{"formula": "Ca2SrZn3", "sg": "P4/mmm, No. 123", "xc": "optB88-vdW", "remark": "doubtful: it includes the strain energy of another functional's geometry", "ΔHf [eV per atom]": -0.31}
{"formula": "AlCa3Mg", "sg": "Pm-3m, No. 221", "xc": "r²SCAN", "ΔHf [eV per atom]": -0.10}
{"formula": "BrC2Sc3", "sg": "P6_3/mmc, No. 194", "xc": "r²SCAN", "ΔHf [eV per atom]": -1.06}
{"formula": "Ga4PdRuSc2", "sg": "Amm2, No. 38", "xc": "r²SCAN", "ΔHf [eV per atom]": -0.68}
{"formula": "ThSe", "sg": "Fm-3m", "xc": "r²SCAN+rVV10", "ΔHf [eV per atom]": -1.74}
{"formula": "Sr3Pd2In9", "sg": "Immm", "xc": "r²SCAN", "ΔHf [eV per atom]": -0.55}
{"formula": "LaN2OTa", "sg": "Fmmm, No. 69", "case": "initialized in the C2/m phase", "xc": "AM05", "ΔHf [eV per atom]": -2.15}
{"formula": "Ba2Fe8Ni3O22Sb2", "sg": "C2/m, No. 12", "xc": "r²SCAN+U", "ΔHf [eV per atom]": -1.81}
{"formula": "O12ScW4", "sg": "C2/m, No. 12", "xc": "r²SCAN+U", "ΔHf [eV per atom]": -2.35}
{"formula": "Ag4Au3Pd2", "sg": "C2/m, No. 12", "xc": "r²SCAN", "ΔHf [eV per atom]": -0.12}
{"formula": "CdPSb", "sg": "C2, No. 5", "xc": "PET-MAD-S 1.6 (machine-learned potential)", "ΔHf [eV per atom]": -0.06}
{"formula": "Au3C2O8", "sg": "P2_1/c, No. 14", "xc": "r²SCAN", "ΔHf [eV per atom]": -0.67}
{"formula": "HgNa2S2", "sg": "I4/mmm, No. 139", "xc": "GGA-PBEsol", "ΔHf [eV per atom]": -0.77}
{"formula": "Ta3N5", "sg": "Cmcm", "experiment": "formation enthalpy -849.8 kJ/mol (powder, high-temperature oxide melt drop solution calorimetry)", "xc": "HSE06+D3", "ΔHf [eV per atom]": -1.14}
{"formula": "GeNbO4", "sg": "P1", "xc": "r²SCAN", "ΔHf [eV per atom]": -2.27}
{"formula": "BaCu2Rh", "sg": "R-3m, No. 166", "xc": "r²SCAN", "ΔHf [eV per atom]": -0.11}
{"formula": "LaZr3", "sg": "Pmm2", "xc": "rMS-RPBEl", "ΔHf [eV per atom]": 0.16}
{"formula": "MoN4Ti2", "sg": "Cmcm, No. 63", "xc": "r²SCAN", "ΔHf [eV per atom]": -1.15}
{"formula": "Ti0.1Zr0.9S3", "sg": "P21/m", "case": "random alloy", "xc": "r²SCAN+rVV10", "ΔHf [eV per atom]": -1.41}
{"formula": "Ba3Sr2Mg", "sg": "Cmmm", "xc": "r²SCAN", "ΔHf [eV per atom]": 0.00}
{"formula": "Ag5AmBa2S6", "sg": "C2/m, No. 12", "xc": "r²SCAN", "ΔHf [eV per atom]": -1.17}
{"formula": "CuPd2Pt", "sg": "Cmcm, No. 63", "xc": "r²SCAN", "ΔHf [eV per atom]": -0.06}
{"formula": "fluorite-type stannic oxide", "experiment": "SnO2 (tetragonal, P42/mnm): formation enthalpy -577.6 kJ/mol (298.15 K)", "xc": "PBEsol+D3(BJ)", "ΔHf [eV per atom]": -1.64}
{"formula": "CeNiC2", "sg": "Amm2", "xc": "GGA-PBEsol", "ΔHf [eV per atom]": -0.25}